Computed values

rhombohedral CaHfN2 in R-3m, No. 166 by PBEsol → softest optical mode frequency at q = 0 (negative if unstable) 144.1 cm⁻¹
cubic K2AgSb3O9 in Pn-3, No. 201, antimony monovacancy by r²SCAN with HSE06 band edges → unpaired electron number in the q = +1 state 0.00, unpaired electron number in the q = -1 state 0.00, unpaired electron number in the q = -2 state 1
orthorhombic CaNb2F11 in Ibam, No. 72 by r2SCAN → ⟨V_Bader⟩(Ca) 11.4 Å³, ⟨V_Bader⟩(Nb) 9.4 Å³, ⟨V_Bader⟩(F) 14.3 Å³
A-type Dy2O3 by MACE-MPA-0 (machine-learned potential) → cell volume per atom 13.7 Å^3/atom; vs experiment: Dy2O3 (Ia-3): volume = 15.01 Å³/atom (diffraction)